First-principles data

BiIn2Se (space group R-3m, No. 166), on the lattice of In2BiTe | WC | density of states within about 0.2 eV of the Fermi level 0.469 states/eV per atom | mean Fermi velocity 7.915 10⁵ m/s
non-crystalline La2O3-HfO2-PbO (33.3 mol% La2O3 and 13.3 mol% PbO, balance HfO2) | r2SCAN+rVV10 (remark: a learned potential made the glass; this method failed its lab check; its conductivities tend to be low) | Allen-Feldman thermal conductivity (100 K) 0.392 W/(m K) | Allen-Feldman thermal conductivity (150 K) 0.518 W/(m K) | Allen-Feldman thermal conductivity (200 K) 0.605 W/(m K) | Allen-Feldman thermal conductivity (250 K) 0.664 W/(m K) | Allen-Feldman thermal conductivity (400 K) 0.751 W/(m K) | Allen-Feldman thermal conductivity (500 K) 0.776 W/(m K)
SrTa2Sb2O11 (space group Cm) | r²SCAN | energy of formation -2.37 eV/atom
PaLi2Na2Se4 (space group C2/m, No. 12) | HSE06 | calculated least direct gap 2.26 eV
CsBeScTe3 (space group Cmcm) | r2SCAN+rVV10 | field gradient Vzz (Cs) 5.79 ×10²¹ V/m² | field gradient's asymmetry (Cs) 0.67 | quadrupole coupling size (Cs) 0.480 MHz | highest NQR line (Cs) 0.098 MHz | field gradient Vzz (Be) -0.178 ×10²¹ V/m² | field gradient's asymmetry (Be) 0.96
Cu5O12P2 (space group P21/c, No. 14) | r²SCAN | mean Bader basin volume (Cu) 8.9 Å³ | mean Bader basin volume (P) 2.8 Å³ | mean Bader basin volume (O) 12.7 Å³
Ga2AgLiS4 (space group I-42m, No. 121) | r²SCAN (remark: without LO-TO splitting) | top optical phonon 394 cm-1
AuNiPd6 (space group P4/mmm, No. 123), spins ferromagnetic | WC | density of states within about 0.4 eV of the Fermi level 1.469 states/eV per atom | spin polarisation near the Fermi level -26.60 % | largest spin moment on one atom 0.867 μB
Zr5Sb (space group Cmmm, No. 65) | r²SCAN | field gradient Vzz (Sb) -1.04 ×10²¹ V/m² | field gradient's asymmetry (Sb) 0.53 | quadrupole coupling size (Sb) 13.7 MHz | highest NQR line (Sb) 3.90 MHz
Zn3Pt2La (space group P6/mmm, No. 191) | r²SCAN | width of hyperbolic range 0.00 eV | mean interband ε2 from 800 to 2500 nm 32
NbAu4Zn (space group P4/mmm) | r²SCAN | unscreened plasma energy of free electrons 6.65 eV | least unscreened plasma energy over polarisations 5.17 eV | lowest plasmon 11.62 eV | plasmonic quality −ε1/ε2 at 633 nm 0.66 | sunlight absorbed by an opaque piece 30 % | daylight through a 10 nm film 30 %
CuRh4Sc5 (space group P4/mmm, No. 123), +1.5% shear strain between [100] and [001] | optPBE-vdW | density of states within about 0.2 eV of the Fermi level 0.455 states/eV per atom | energy relative to the unstrained cell 0.594 meV/atom | shear stress 0.762 GPa
In2Li2SiS6 (space group Cc, No. 9), on the r2SCAN structure | r2SCAN0 | calculated least direct gap 4.22 eV; vs experimental value: band gap = 3.61 eV (powder)
K2ZrTaO6 (space group Fm-3m), +0.75% biaxial strain in the (001) plane | LDA | volume 13.4 Å³/atom
In2La4O (space group I4/mmm, No. 139) | r²SCAN | quadrupole coupling size (O) 3.10 MHz | highest NQR line (O) 0.931 MHz
WBSe3 (space group P-3m1, No. 164) | rev-vdW-DF2 | net moment 0.00 μB/atom
wurtzite-stannite Cu2ZnGeS4 (space group Pmn21), C substituting for Ge, 1 in 4 | BLYP | calculated widest gap near the Fermi level 0.898 eV | calculated gap between filled and empty levels 0.898 eV; vs experimental value: undoped Cu2ZnGeS4 (orthorhombic, Pmn21): band gap = 2.0 eV
VHI4 (space group C2/c, No. 15) | r2SCAN+U+rVV10 | energy above hull 62 meV/atom | density 4.16 g/cm³ | formation energy with spin-orbit coupling -0.314 eV/atom
VMg2O3 (space group I4/mmm, No. 139) | HSE06 | calculated band gap 2.52 eV
ZnNi4O5, slab model of the (001) surface, about 7 Å thick ({110} on the underlying cubic axes), with Fe for the outermost Ni | r²SCAN | net moment 1.20 μB/atom
ordered SnSe0.75S0.25 (space group Cm, No. 8) | CHGNet 0.3.0 (machine-learned potential) | volume 32.7 Å³/atom
α-bismuth arsenate | r²SCAN | isochoric specific heat at 298 K 0.326 J/(g K)
terbium(III) selenide (Tb2Se3) (space group Pnma, No. 62) | r²SCAN | density 7.45 g/cm³ | energy above competing phases 13 meV/atom
IrScGe (space group Pnma, No. 62) | HSE06 + SOC | undoped Seebeck coefficient (300 K) 17 μV/K | undoped Seebeck coefficient (600 K) 22 μV/K | undoped Seebeck coefficient (900 K) 16 μV/K
Nb2ScB4 (space group Immm, No. 71) | r²SCAN | permittivity at 633 nm (ε1) 7.4 | permittivity at 633 nm (ε2) 18
B20 AlPt (space group P213, No. 198) | AM05 | volume 14.4 Å³/atom
Pt3Pd2Rh (space group P4/mmm, No. 123) | r²SCAN | site moments (Rh) 1.07 μB | site moments (Pd) 0.29 μB
Co2Cu4AgPt (space group Pmm2) | MACE-MPA-0 (machine-learned potential) | lowest optical phonon at the zone centre (negative if imaginary) 47.17 cm⁻¹
RhWTa2 (space group Fm-3m, No. 225) | MS2 | density of states within about 0.2 eV of the Fermi level 0.885 states/eV per atom | mean Fermi velocity 3.773 10⁵ m/s
GaBiSe (space group P3m1, No. 156) | r2SCAN+rVV10 | field gradient Vzz (Bi) -50.2 ×10²¹ V/m² | field gradient's asymmetry (Bi) 0.00 | quadrupole coupling size (Bi) 512 MHz | highest NQR line (Bi) 85.3 MHz | field gradient Vzz (Ga) -6.63 ×10²¹ V/m² | field gradient's asymmetry (Ga) 0.00
RbGaBP2O8(OH) (space group P21/c) | r²SCAN | field gradient Vzz (B) -0.23 ×10²¹ V/m² | field gradient's asymmetry (B) 0.34 | quadrupole coupling size (B) 0.229 MHz | highest NQR line (B) 0.117 MHz
GaScBa2S5 (space group Cmc21, No. 36) | r2SCAN+rVV10 and r2SCAN | electron Frohlich coupling 1.86 | electron polaron binding 61 meV | electron polaron mass 0.88 m_e | hole Frohlich coupling 2.62 | hole polaron binding 89 meV | hole polaron mass 2.7 m_e